First-principles data

## CaCN₂ [R3̄m, no. 166], under biaxial strain of +0.75% in the (0001) plane
PBEsol results
remark: without LO-TO splitting
maximum zone-center phonon frequency (no LO-TO splitting): 2079 cm^-1
observed: unstrained CaCN2 (R-3m): highest zone-centre phonon 2031 cm⁻¹ (powder, IR absorption)

## zinc-blende InP [F-43m], at 6 GPa
LDA results
C44: 45.07 GPa
isotropic Poisson ratio (VRH): 0.349
longitudinal wave speed cL in a polycrystal: 5.180 km s⁻¹
S-wave velocity of the polycrystalline material: 2.494 km s⁻¹
Debye temperature from elastic wave velocities: 293.1 K
observed: InP (F-43m) at ambient pressure: longitudinal speed of sound 5.13 km/s; InP (cubic ZnS structure, F-43m) at ambient pressure: C44 46 GPa; InP (sphalerite, F-43m) at ambient pressure: Debye temperature 424 K (200 K, calorimetric, from heat capacity at the stated temperature); InP (zincblende, F-43m): Poisson's ratio 0.369 (300 K, stress and strain within {111} plane; derived from measured elastic constants, ultrasonic wave velocity); InP (zincblende, F-43m) at ambient pressure: transverse speed of sound 3.1 km/s (300 K)

## YZn₃P₃ [P6₃/mmc, no. 194]
HSE06 results
formation energy per atom: -0.74 eV per atom

## hexagonal La₂O₃, ε = +1% along [112̄0], all other strain components zero
HSE06@PBE results
calculated Eg (direct): 5.827 eV
observed: La2O3 (C-form, Ia-3): optical gap 5.6 eV (film, onset of strong absorption, UV absorption edge)

## Cs2TlNiO4 [P-1]
r²SCAN+U results
remark: the magnetic order is undecided
magnetic moment: 0.12 μB per atom

## LiFeTcI6 [C2]
r2SCAN results
calculated density: 4.98 g/cm³
signed distance to the hull of all other phases (positive above): 42 meV atom⁻¹
E_coh: 2.72 eV per atom

## SrIr2Al2 [P4/nmm], (100) surface
r2SCAN results
surface formation energy: 1.51 J/m2

## BaLaAgCl₆ [P3, no. 143]
r²SCAN+rVV10 results
volume per atom: 25.2 Å^3/atom

## NiAlSi [F4̄3m, no. 216]
r2SCAN results
formation energy per atom: -0.53 eV per atom

## double perovskite Ba₂MgWO₆, Cu incorporated on the Mg sublattice (Cu_Mg), site fraction 1/4
PBEsol results
energy of substitution: 5.23 eV

## Sr₂CaNiSi [P6̄m2, no. 187], wavelength: 633, thickness: 10
PBEsol results
CIELAB b*: 10
C* value in CIELAB colour space: 10
solar absorptivity of a planar surface: 38 %
daylight transmittance at a film thickness of 10 nm: 56 %
energy width of the hyperbolic regime: 0.00 eV
reflectance difference between polarizations at 633 nm: 36 points

## Zn₁₄As₂S₁₇ [Amm2, no. 38]
r²SCAN+rVV10 results
calculated density: 3.90 g/cm³
signed distance to the hull of all other phases (positive above): 29 meV atom⁻¹
E_coh: 3.31 eV per atom
electronic DOS g(EF): 0.00 per eV per atom

## Bi₃SbTe₆ [Pm, no. 6], 2D sheet, 3 ML
PBE+D3(BJ) results
cleavage energy Ecl: 0.43 J/m2

## Na₂H₆SeSO₁₀ [P1, no. 1]
MACE-MPA-0 (machine-learned potential) results
volume per atom: 12.0 Å^3/atom

## Ni₃Be₂Si₄ [P3̄m1, no. 164]
r2SCAN results
volume per atom: 12.0 Å^3/atom

## Li₂GdGaS₄ [I4̄2m, no. 121]
r2SCAN results
calculated density: 4.05 g/cm³
signed distance to the hull of all other phases (positive above): 90 meV atom⁻¹
E_coh: 4.27 eV per atom

## LiMnN₂ [Pna2₁, no. 33]
r2SCAN results
calculated density: 3.48 g/cm³
signed distance to the hull of all other phases (positive above): 134 meV atom⁻¹
E_coh: 4.01 eV per atom
electronic DOS g(EF): 0.13 per eV per atom

## SrCu₄P₃ [P4/mmm, no. 123]
r2SCAN results
line resistivity at 8 nm linewidth and 300 K (square cross-section, r2SCAN): 40.6 micro-ohm cm

## LiBaHSe [P4/nmm]
r2SCAN results
calculated minimum direct band gap: 3.33 eV

## BaCu₂As₂ [I4/mmm, no. 139]
optB88-vdW results
density of states within about 0.2 eV of the Fermi energy: 0.471 states/eV per atom

## InAl₂P₂N [P3m1, no. 156]
PET-OMAD-S (machine-learned potential) results
C44: 34.36 GPa
isotropic Poisson ratio (VRH): 0.304
Vickers hardness predicted by an empirical model: 6.351 GPa
longitudinal wave speed cL in a polycrystal: 6.395 km s⁻¹
S-wave velocity of the polycrystalline material: 3.395 km s⁻¹
Debye temperature from elastic wave velocities: 426.6 K

## TiNiGe [F4̄3m, no. 216], in the unit cell of TiPtGe
r²SCAN+rVV10 results
largest local magnetic moment (spin contribution): 0.000 Bohr magnetons

## CaCSe₃ [R3̄c, no. 167]
PBEsol results
modulus of rigidity (Hill average): 9.59 GPa
E_VRH: 26.22 GPa
C11: 57.31 GPa
C12: 32.68 GPa
C13: 28.83 GPa

## CsInO2 [R-3m], carriers: electrons
a thermal average over PBEsol's bands (fitted to HSE06's) results
electron conductivity mass m*c from the HSE06 band structure: 0.311 m0